DFT results

Task: estimate the rVV10 result for ScClBr2 (C2/m).
Answer: harmonic average of the effective mass of holes over crystal directions 1.105 m0, modulus of rigidity (Hill average) 8.01 GPa, E_Hill 20.58 GPa, highest Gamma-point phonon wavenumber of the calculated cell 309.9 cm^-1 and Poisson's ratio (Hill) 0.285

Task: estimate the DFT-LDA result for MgCdZnS3 (R3m).
Answer: harmonic average of the effective mass of holes over crystal directions 0.453 m0

Task: estimate the mBEEF result for C6H3F3 (C2/c, #15) (remark: doubtful).
Answer: harmonic average of the effective mass of holes over crystal directions 6.785 m0

Q: What does r2SCAN+rVV10 give for C10H7Sb3 (P-1, #2)?
A: The harmonic average of the effective mass of holes over crystal directions is 0.649 m0.

Task: estimate the r2SCAN meta-GGA result for CdZn3Se2STe (Cm) (remark: doubtful).
Answer: harmonic average of the effective mass of holes over crystal directions 0.333 m0

Task: estimate the r2SCAN+rVV10 result for Mo2 S2 Se1 Te1 (P3m1, #156) (-3% biaxial strain in (0001), no Poisson relaxation).
Answer: harmonic average of the effective mass of holes over crystal directions 1.337 m0, strain energy per atom 29.93 meV/atom and mean in-plane stress σ∥ (positive = tensile) -8.166 GPa

Q: What does r2SCAN+D3(BJ) give for Bi2OS2 (P4/nmm) (-0.75% biaxial strain in the (001) plane)?
A: The harmonic average of the effective mass of holes over crystal directions is 0.205 m0, the strain energy per atom is 1.661 meV/atom and the mean in-plane stress σ∥ (positive = tensile) is -1.516 GPa.

Q: What does vdW-DF2 give for the copper manganese oxide CuMnO2 (P-1, #2) (-1% [100] uniaxial strain)?
A: The harmonic average of the effective mass of holes over crystal directions is 1.747 m0 and the maximum local spin moment is 3.469 μB.
In the lab, unstrained CuMnO2 (triclinic, magnetically ordered, P-1) shows an ordered moment of 3.05 μB (powder, for Mn, earlier neutron diffraction).

Task: estimate the MS-PBEl result for a freestanding sheet of Al1 As1 S1 Si1 (P3m1, #156) (3L).
Answer: harmonic average of the effective mass of holes over crystal directions 0.191 m0

Task: estimate the r2SCAN meta-GGA result for CsAgSe (P4/nmm) (remark: doubtful).
Answer: harmonic average of the effective mass of holes over crystal directions 0.731 m0

Task: estimate the PBEsol+D3(BJ) result for Ag1 Br1 Cl3 Ga1 (P1, #1) (remark: doubtful).
Answer: harmonic average of the effective mass of holes over crystal directions 2.924 m0

Task: estimate the DFT (PBEsol) result for Mg2HgZn2Te5 (R3m).
Answer: harmonic average of the effective mass of holes over crystal directions 0.201 m0, modulus of rigidity (Hill average) 14.98 GPa, E_Hill 40.12 GPa, single-crystal elastic constant C11 63.03 GPa and single-crystal elastic constant C12 32.06 GPa

Task: estimate the DFT (PBEsol) result for the scandium gallium nitride Sc5GaN6 (C2/m, #12) (+3% biaxial strain in (001), no Poisson relaxation).
Answer: harmonic average of the effective mass of holes over crystal directions 0.397 m0 and mean in-plane stress σ∥ (positive = tensile) 14.05 GPa

Task: estimate the DFT (PBEsol) result for the cesium gold germanide Cs3AuGe4 (Pmmn, #59) (+2.4% isotropic strain within the (001) plane) (remark: doubtful).
Answer: harmonic average of the effective mass of holes over crystal directions 0.342 m0

Q: What does DFT-LDA give for AuAlSiSe4 (I-4) (remark: doubtful)?
A: The harmonic average of the effective mass of holes over crystal directions is 1.171 m0.

Task: estimate the BEEF-vdW result for the palladium thallium fluoride PdTl2F6 (P-3m1, #164).
Answer: harmonic average of the effective mass of holes over crystal directions 2.455 m0, modulus of rigidity (Hill average) 5.39 GPa, E_Hill 14.62 GPa, single-crystal elastic constant C11 31.92 GPa and single-crystal elastic constant C12 16.68 GPa

Task: estimate the LAK result for Ag2InGaSeTe3 (P1).
Answer: harmonic average of the effective mass of holes over crystal directions 0.228 m0

Task: estimate the EV93 result for alpha-PtO2 (P-3m1, #164).
Answer: harmonic average of the effective mass of holes over crystal directions 2.454 m0

Task: estimate the r2SCAN+rVV10 result for Br2 Cl2 Cs1 Lu1 (R3m, #160) (under 2 GPa).
Answer: harmonic average of the effective mass of holes over crystal directions 1.466 m0

Task: estimate the DFT (PBEsol) result for Al4 As2 Ga1 Sb3 (I-4m2, #119) (-1% isotropic strain within the (001) plane).
Answer: harmonic average of the effective mass of holes over crystal directions 0.165 m0, strain energy per atom 1.534 meV/atom and mean in-plane stress σ∥ (positive = tensile) -0.915 GPa

Task: estimate the r2SCAN+D3(BJ) result for C2H2BClF3N (P-1) (at 1.5 GPa) (remark: doubtful: two programs disagree under rVV10).
Answer: harmonic average of the effective mass of holes over crystal directions 4.251 m0

Q: What does DFT-LDA give for the potassium lanthanum selenide KLaSe2 (R-3m, #166)?
A: The harmonic average of the effective mass of holes over crystal directions is 0.586 m0.

Task: estimate the TM result for a freestanding sheet of Bi1 Sb1 Te3 (Pmn21, #31) (1 layer thick).
Answer: harmonic average of the effective mass of holes over crystal directions 0.611 m0

Q: What does optB86b-vdW give for ordered CaTe0.2Se0.8 (Immm, #71)?
A: The harmonic average of the effective mass of holes over crystal directions is 0.411 m0.